Computed values

[r²SCAN+U] Tl7Mn2F11 (Pmm2): largest local moment = 4.25 μ_B, μ_0M_s = 0.00 T, energy by which FM order is favored over the best competing order = -22 meV per magnetic atom
[DFT (r2SCAN)] Li1 P1 Zn1 (P6_3mc): pressure coefficient of the highest zone-center phonon frequency = 5.29 cm⁻¹ per GPa, −∂ln ω/∂ln V of the highest-frequency phonon at Γ = 1.07, pressure derivative of the highest Raman-active phonon frequency = 5.38 cm⁻¹ per GPa, lowest mode Grüneisen parameter among Γ-point phonons above 50 cm⁻¹ = 0.85, B (hydrostatic compression) = 69 GPa, maximum zone-center phonon frequency without the nonanalytic correction = 341 cm⁻¹; vs experiment: Li1 P1 Zn1 (F-43m): highest zone-centre phonon = 363 cm⁻¹ (Raman scattering)
[r²SCAN+D4] B1 F7 O1 Te1 (P-1): enthalpy of formation = -2.36 eV/atom
[DFT (r2SCAN)] As1 Fe8 (I4/mmm): largest local moment = 2.86 μ_B, μ_0M_s = 2.31 T, magnitude of the spin polarisation of the Fermi-level density of states = 47 %, energy by which FM order is favored over the best competing order = 118 meV per magnetic atom
[SevenNet-0+D3(BJ) (machine-learned potential)] Sb2S3 (C2/m), sheet, 1 layer: energy of cleavage = 0.37 J m-2
[DFT-PBE] Li3 Mg1 O5 Ta1 (P-1): volumetric mass density = 5.25 g/cc, energy above the lowest-energy combination of other phases = 19 meV atom⁻¹, cohesive energy = 5.53 eV/atom
[HSEsol] Cd1 Hg1 Se2 (P3m1), (11-20) slab, 6.6 Å film: theoretical electronic band gap = 2.07 eV
[RPBE] LaAuSn (P63mc), on the lattice of LaAuGe: theoretical electronic band gap = 0.00 eV
[DFT (r2SCAN)] ThRuGa (P-62m): volumetric mass density = 11.07 g/cc, cohesive energy = 5.67 eV/atom, density of states at the Fermi energy = 0.66 per eV per atom
[DFT (r2SCAN)] Cs1 O3 Pa1 (Pm-3m): volumetric mass density = 7.87 g/cc, cohesive energy = 6.41 eV/atom
[r²SCAN+rVV10] Na2CdSe2 (Ibam): Fröhlich energy-loss rate per hot electron = 1.367 eV/ps, polar optical phonon (POP) emission time τem for hot electrons = 8.8 fs, hot-electron effective mass = 0.233 mₑ, Pekar factor 1/ε∞ − 1/ε_0 for hot-carrier cooling = 0.1439
[DFT-PBEsol] galena (PbS) (Fm-3m), +3% biaxial strain in the (111) plane (remark: without LO-TO splitting): highest-frequency Γ mode without LO–TO splitting = 73 cm⁻¹; vs experiment: unstrained PbS (Fm-3m): highest zone-centre phonon = 65.04 cm⁻¹ (300 K, zone-centre TO phonon)
[r²SCAN+U] Cr3 Fe2 K2 O9 (P2): magnetization M = 0.00 Bohr magnetons per atom
[DFT (r2SCAN)] Rb2S (Pnma): enthalpy of formation = -1.20 eV/atom; vs experiment: Rb2S (Fm-3m): formation enthalpy = -362 kJ/mol (298 K, thermochemical tables)
[DFT (r2SCAN)] Ge1 Ni3 Ta2 (P6_3/mmc): magnetization M = 0.50 Bohr magnetons per atom
[PET-OMat-S (machine-learned potential)] Al2 Cu1 Pt1 (P4/mmm): enthalpy of formation = -0.60 eV/atom
[hybrid DFT (HSE06)] Co1 F4 K1 (Cmc2_1): theoretical smallest direct gap = 4.21 eV
[PET-MAD, anharmonic (SCPH), on a structure that the potential relaxed and DFT didn't] Al1 O4 W1 (C2/m), temperature: 300: lowest static phonon frequency in the supercell at room temperature (SCPH, machine-learned potential) = 66 cm⁻¹, lowest cell-doubling ω_static (SCPH, 300 K, MLIP) = 84 cm⁻¹, lattice anharmonicity σ from SCPH calculations at room temperature with a machine-learned force field = 0.19, F_vib(300 K, SCPH, MLIP) = 64.8 meV atom⁻¹, minimum T with no imaginary phonon modes (SCPH + MLIP) = 0.0 K
[r²SCAN+rVV10] Bi1 F6 Na1 Tl2 (Fm-3m): magnetization M = 0.00 Bohr magnetons per atom
[PBEsol against the same mixture] O6 Si2 Ti1 (C2), compare: mixture: PBEsol energy relative to the mixture of competing phases = 48 meV atom⁻¹
[DFT-PBEsol] Nb1 Ta1 W2 (P4/mmm): K0 = 260 GPa
[DFT-PBEsol] ThBi (Pm-3m): volume = 29.4 Å³/atom
[hybrid DFT (HSE06)] Ag1 F5 Ge1 (I-4): theoretical electronic band gap = 4.21 eV
[DFT-PBEsol] AlB2-type ZrB2, -2.4% biaxial strain in the (11-20) plane: resistivity ρ at 300 K = 4.3 μΩ-cm; vs experiment: unstrained ZrB2 (AlB2-type hexagonal, P6/mmm): resistivity = 10 μΩ cm (ceramic, 300 K, four-probe ac resistivity)
[DFT-PBEsol] As1 Cu1 Yb1 (P6_3/mmc): mean linear thermal expansion coefficient at room temperature (full QHA, PBEsol) = 15.8 ppm/K, PBEsol percentage of the other modes' thermal expansion cancelled at room temperature by phonons that stiffen on expansion = 1 %
[DFT (LDA)] Sb2 Se2 Sn1 Te2 (R3m), nanosheet, 1 layer: energy of cleavage = 0.34 J m-2
[DFT-PBE] CdGeP2 chalcopyrite: average electron effective mass = 0.08 mₑ
[AM05+SOC] zinc-blende CdTe: average electron effective mass = 0.04 mₑ; vs experiment: electron mass = 0.11 m_e (zincblende, 300 K)
[DFT (r2SCAN)] Ho1 I3 O9 (R-3): electronic dielectric constant = 3.62
[DFT (r2SCAN)] Cs1 Li1 S3 Zr1 (Cmcm): volumetric mass density = 3.67 g/cc, energy above the lowest-energy combination of other phases = 7 meV atom⁻¹, cohesive energy = 4.55 eV/atom
[PBEsol+DMFT at 600 K] Mn4 O7 Y2 (C2/m), double counting: following, kelvin: 600: magnetic-ion share of the DMFT DOS at the gap edge where that share is smaller (0 if gapless or if a wide band sets the gap) = 0.0 %, mean long-time local moment on manganese in dynamical mean-field theory = 4.8 μ_B
[r²SCAN+rVV10] Ar1 O6 Os2 (Fd-3m): volumetric mass density = 6.72 g/cc, energy above the lowest-energy combination of other phases = 84 meV atom⁻¹, cohesive energy = 4.70 eV/atom, density of states at the Fermi energy = 0.30 per eV per atom